Formula & Space group & System & Functional & Remark & Result & expt. \\
\hline
SrCaPd2As2 & P-3m1 & - & r2SCAN meta-GGA & - & real relative permittivity (n² − k²) at 633 nm 5.1; imaginary permittivity ε″ at 633 nm 8.9 & - \\
Ca4In2Sn5 & P2/m, monoclinic & - & r2SCAN meta-GGA & - & ħω_p 4.55 eV; √⟨v_F²⟩ 7.41 ×10⁵ m/s; electrical resistivity times electron MFP 19.4 ×10⁻¹⁶ Ω m²; ωp,min 2.72 eV; maximum plasma frequency 6.34 eV; product of bulk resistivity and mean free path (ρ0λ) along the optimal axis 11.9 ×10⁻¹⁶ Ω m² & - \\
Ga4B6O15 & R3 & - & r2SCAN meta-GGA & - & maximum Pockels coefficient r_max 0.99 pm/V; largest EO figure of merit n³r 4.49 pm/V; maximum n³r/ε with ε along the applied field 0.74 pm/V & - \\
Cs3Cd2Cl7 & I4/mmm & - & r2SCAN meta-GGA & without LO-TO splitting & highest-frequency Γ mode without LO–TO splitting 230 cm-1 & - \\
Cl8H2KOs & P-1, triclinic & - & r2SCAN+rVV10 & - & Néel temperature TN 45 K; mean-field transition temperature TMF 69 K; paramagnetic Curie temperature θp -69 K; bandwidth of the spin-wave dispersion 12 meV; maximum spin wave speed c_max 8.6 km s⁻¹; slowest magnon speed 4.3 km s⁻¹ & - \\
vanadyl molybdate & P4/n, tetragonal & (101)-oriented surface, top layer a half-occupied layer of O, then O, a half-occupied layer of O and Mo & r2SCAN+rVV10 & - & E_surf 0.7 J m-2 & - \\
Pd9Sc2Te & P4/mmm, tetragonal & - & r2SCAN meta-GGA & - & imaginary dielectric function ε2 (interband only) at 0.5 eV 59; imaginary dielectric function ε2 (interband only) at 0.75 eV 47; imaginary dielectric function ε2 (interband only) at 1 eV 29; imaginary dielectric function ε2 (interband only) at 1.25 eV 23; imaginary dielectric function ε2 (interband only) at 1.5 eV 21; imaginary dielectric function ε2 (interband only) at 2 eV 28 & - \\
As4Co3CuLa2 & P-4m2, tetragonal & - & r2SCAN meta-GGA & - & formation enthalpy -0.8 eV per atom & - \\
GeLiP & R3m, rhombohedral & - & DFT-LDA & - & average volume per atom 18 Å^3/atom & - \\
CaNb2O4 & Pbcm, orthorhombic & evaluated at temperature T = 300 K & r2SCAN meta-GGA & - & median heat-carrier speed in the least thermally conductive direction 3.1 km s⁻¹; median relaxation time τ of the heat carriers in the most thermally resistive direction 22 ps & - \\
guanidinium tribromocadmate & C2/c, monoclinic & - & r2SCAN+rVV10 & - & N–H nearest-neighbor distance 1.01 Å; C–N nearest-neighbor distance 1.33 Å; H–Br nearest-neighbor distance 2.49 Å; Cd–Br nearest-neighbor distance 2.59 Å & - \\
GaHf2Zn & Amm2, orthorhombic & - & r2SCAN meta-GGA & metallic, and in good metals electrons carry most of the heat & Pugh's ratio B/G 1.76; longitudinal wave velocity 4.49 km s⁻¹; vt 2.55 km s⁻¹; average acoustic velocity 2.84 km s⁻¹; Debye temperature θD 321 K; minimal lattice thermal conductivity (k_min) 0.77 W/(m·K) & - \\
Al2Pd2Pt3 & C2/m, monoclinic & - & r2SCAN meta-GGA & - & unscreened Drude plasma energy 4.92 eV; lowest principal unscreened plasma frequency 4.59 eV; −ε1/ε2 at 633 nm 0.25; solar energy absorption of an opaque layer 37 %; luminous transmittance T_lum for a 10 nm thin film 24 %; width of the photon-energy range with hyperbolic dispersion 0.00 eV & - \\
MnGa(AsO4)2 & I-4 & - & HSE06 hybrid DFT & - & calculated band gap 3.6 eV & - \\
yttrium indium oxide & P63cm, hexagonal & valence-band holes & r2SCAN with spin–orbit coupling & - & maximum power factor per unit relaxation time (PF/τ) at room temperature 27 ×10¹⁰ W/(m K² s) & - \\
NNi2Si2Sr & I4/mmm, tetragonal & uniaxial [100] strain of +1% & PBEsol+DMFT & - & calculated band gap 0.0 eV & - \\
SnTi2 & P63/mmc, hexagonal & - & r2SCAN meta-GGA & - & C44 56.97 GPa; Poisson's ratio (Hill) 0.269; vL (polycrystal) 5.699 km s⁻¹; speed of sound (shear waves, polycrystal) 3.203 km s⁻¹; ΘD (elastic) 403.8 K & - \\
Sc3SnTe2 & Immm, orthorhombic & - & WC & - & calculated band gap 0.0 eV & - \\
iron(II) titanate & Cc, monoclinic & - & r2SCAN+U & - & lowest optical phonon frequency 170 cm-1 & - \\
Ag2CaTe2 & P-3m1, trigonal & - & r2SCAN meta-GGA & - & formation enthalpy -0.8 eV per atom & - \\
vanadium monoselenide & Pnma, orthorhombic & - & DFT (PBEsol) & - & average volume per atom 15 Å^3/atom & VSe (P63/mmc): volume = 16.59 Å³/atom (diffraction) \\
Cl2Cs2I2Mg & I4/mmm, tetragonal & -2.25% [100] uniaxial strain, lateral dimensions fixed & SCAN+rVV10 & - & strain energy per atom 2.367 meV per atom; stress along the uniaxial loading direction (positive for tension) -0.859 GPa & - \\
Ag2CdSiS4 & Pmn21 & - & r2SCAN meta-GGA & - & averaged LO-phonon energy ELO 31 meV & - \\
CuNbS3 & Pnma, orthorhombic & W_Nb center, growth conditions giving the lowest defect formation energy & r2SCAN with HSE06 band edges & further charges may be stable & formation energy in the +1 charge state with the Fermi level at the valence band maximum 0.09 eV; formation energy in the -1 charge state with the Fermi level at the valence band maximum 1.86 eV & - \\
CoSb2Sr & P21/m, monoclinic & - & r2SCAN+rVV10 & - & DOS(EF) 0.35 per eV per atom & - \\
cubic beryllium nitride & - & electron carriers & r2SCAN with spin–orbit coupling & - & thermopower at room temperature for a doping level of 1e+18 cm⁻³ -429 μV K⁻¹; thermopower at room temperature for a doping level of 1e+19 cm⁻³ -236 μV K⁻¹; thermopower at room temperature for a doping level of 1e+20 cm⁻³ -83 μV K⁻¹; thermopower at room temperature for a doping level of 1e+21 cm⁻³ -25 μV K⁻¹ & - \\
Ir9LaSc2 & R-3m, rhombohedral & - & r2SCAN meta-GGA & - & calculated energy gap including spin-orbit interaction 0.00 eV & - \\
Y3Ir2Si2 & Pbcm & - & r2SCAN meta-GGA & - & mean Bader atomic volume of yttrium 16.0 Å³; mean Bader atomic volume of iridium 27.4 Å³; mean Bader atomic volume of silicon 20.3 Å³ & - \\
Cu2Rb2S4U & C2/m, monoclinic & - & r2SCAN meta-GGA & - & magnitude of the spin contribution to the uranium magnetic moment in the presence of SOC 1.82 μ_B & - \\
KCuRu2O8 & R-3 & - & HSE06 hybrid DFT & - & calculated band gap 0.4 eV & - \\
yttrium fluoride & Cmcm, orthorhombic & valence-band holes & r2SCAN with spin–orbit coupling & - & thermopower at room temperature for a doping level of 1e+18 cm⁻³ 769 μV K⁻¹; thermopower at room temperature for a doping level of 1e+19 cm⁻³ 571 μV K⁻¹; thermopower at room temperature for a doping level of 1e+20 cm⁻³ 376 μV K⁻¹; thermopower at room temperature for a doping level of 1e+21 cm⁻³ 200 μV K⁻¹ & - \\
Ir7Ni2Rh & P3m1, trigonal & uniaxial [0001] strain of +1.5% & HSE06 hybrid DFT & - & average volume per atom 13 Å^3/atom & - \\